Computed values

r2SCAN+rVV10 run on C16H17NO6 in No. 2 finished: electron effective mass m* = 46.00 m0
DFT-r2SCAN run on Zn0.891Cd0.109S in No. 216, random solid solution finished: V/N = 20 Å³ per atom
DFT-r2SCAN run on GaMgPtTi in No. 216 finished: shear elastic modulus = 32.5 GPa, Young's modulus = 90.0 GPa, Poisson's ratio = 0.39, crystallographic density D_x = 8.79 g/cm3, bulk modulus = 132 GPa, universal elastic anisotropy index = 8.5
r2SCAN+D4 run on ordered WSe0.5S1.5 in No. 194 finished: shear elastic modulus = 39 GPa, Young's modulus = 95 GPa
DFT-HSE06 run on K2UCl4F2 in P-1 finished: largest absolute integrated magnetization in any U atomic sphere = 1.60 μ_B
r2SCAN+rVV10 with HSE06 band edges run on In2Se3 in No. 44, Se vacancy, under growth conditions most conducive to the defect, on the 2a site at (0, 0, 0.28) finished: formation energy (E_F = E_g/2) = 0.73 eV
HSE06 + spin-orbit coupling run on As2Ba2Ca2O in No. 139, mobile electrons finished: (PF/τ)_max (300 K) = 2.9 ×10¹⁰ W/(m K² s), (PF/τ)_max (600 K) = 7.8 ×10¹⁰ W/(m K² s), (PF/τ)_max (900 K) = 13 ×10¹⁰ W/(m K² s)
r2SCAN+rVV10 with HSE06 band edges run on h-BN, W-for-B substitution, defect formation energy minimized over growth conditions finished: formation energy (E_F = E_g/2) = 6.07 eV
r2SCAN+U+rVV10 run on C2H6CoO6 in No. 14 finished: b-axis hole effective mass = 24 m0, hole mass along the a-axis = 26 m0
DFT-r2SCAN run on Ba2Cu6PdPt in No. 166 finished: plasma frequency ω_p = 0.86 eV, root-mean-square Fermi velocity = 2.82 ×10⁵ m/s, product of resistivity and mean free path = 208 ×10⁻¹⁶ Ω m², min. plasma freq. = 0.63 eV, largest principal plasma frequency = 0.96 eV, resistivity–mean free path product along the best axis = 173 ×10⁻¹⁶ Ω m²
DFT-r2SCAN run on Ru3Ta(10-11) surface in No. 166, terminated by a half-occupied layer of Ru over 2 Ru and TaRu finished: outward shift δz of outer Ru atoms with respect to mid-slab = -0.17 Å
DFT-r2SCAN run on InMgRh4Zn2 in No. 123 finished: In quadrupolar coupling constant C_Q (absolute value) = 7.71 MHz, maximum indium nuclear quadrupole resonance (NQR) frequency = 1.28 MHz
r2SCAN+rVV10 run on amorphous GeSeS (atomic ratio Ge:Se:S = 21:46:33) (remark: a learned potential made the glass) finished: dens. = 3.436 g/cm3, Young's modulus = 11.334 GPa, average number of nearest neighbors per atom = 2.420, average bond length = 2.295 Å, formation energy per atom = -0.122 eV atom⁻¹
DFT-r2SCAN run on Bi replacing As at the interface between Al0.5Ga0.5As and the GaAs(001) substrate, 0.78·10¹⁴ at./cm² finished: interfacial segregation energy relative to bulk GaAs = 0.00 eV, interfacial segregation energy relative to bulk Al0.5Ga0.5As = -0.19 eV, change in the band offsets of Al0.5Ga0.5As relative to GaAs = 0.00 eV
HSE06 + spin-orbit coupling run on GeNbRh in No. 62 finished: undoped Seebeck coefficient at 300 K in the density-of-states scattering model = -5 μV/K, undoped Seebeck coefficient at 600 K in the density-of-states scattering model = -18 μV/K, undoped Seebeck coefficient at 900 K in the density-of-states scattering model = -19 μV/K
DFT-r2SCAN run on Sc2CrC3 in Pbam finished: imaginary part of the interband dielectric function at 0.5 eV = 47, imaginary part of the interband dielectric function at 0.75 eV = 33, imaginary part of the interband dielectric function at 1 eV = 26, imaginary part of the interband dielectric function at 1.25 eV = 21, imaginary part of the interband dielectric function at 1.5 eV = 16, imaginary part of the interband dielectric function at 2 eV = 12
r2SCAN shifted to the HSE06 gap run on t-CPPD (Ca2P2O7·2H2O) finished: n_∞ = 1.57, optical dielectric constant = 2.47, refractive index n (λ = 589 nm) = 1.58, Δn(λ → ∞) = 0.015, optical anisotropy Δn (589 nm) = 0.015, V-number = 80
r2SCAN+DMFT at 600 K with a fixed double counting run on phi-Al10Mn3, double counting: fixed, bands: r2scan, kelvin: 600 finished: relative DMFT spectral weight of the magnetic ions at the poorer gap edge (taken as 0 for no gap or a gap set by a wide band) = 0.00 %
DFT-r2SCAN run on spinel Lu2MnS4 finished: calculated direct band gap = 1.96 eV
DFT-HSE06 run on BaMgAu2 in R-3m finished: V/N = 27 Å³ per atom
DFT-HSE06 run on CaScPt2Al in I-4m2, neutral Al vacancy, 45-atom cell, from the pure elements (remark: doubtful: it includes the strain energy of another functional's geometry) finished: energy of formation = 2.1 eV
an optimally tuned hybrid with spin-orbit coupling run on MgSc2Se4 spinel finished: calculated energy band gap = 2.5 eV [measured: optical gap 2.3 eV (a weak edge, below a stronger one near 2.8 eV, at 295 K, from a Tauc plot of absorption, on a powder)]
r2SCAN+rVV10 run on orthorhombic ZrO2(110) on orthorhombic Ag2O3(010) finished: work per unit area to separate the interface into two free surfaces = 2.24 J/m², shortest distance across the interface = 1.99 Å, interface dipole potential step ΔV = -0.892 eV
DFT-r2SCAN run on CuSb2Zr6 in No. 189 finished: optical absorption per unit volume of a small spherical particle in water between 400 and 700 nm = 15 μm²/μm³, optical absorption per unit volume of a small spherical particle in water between 700 and 1350 nm = 5.0 μm²/μm³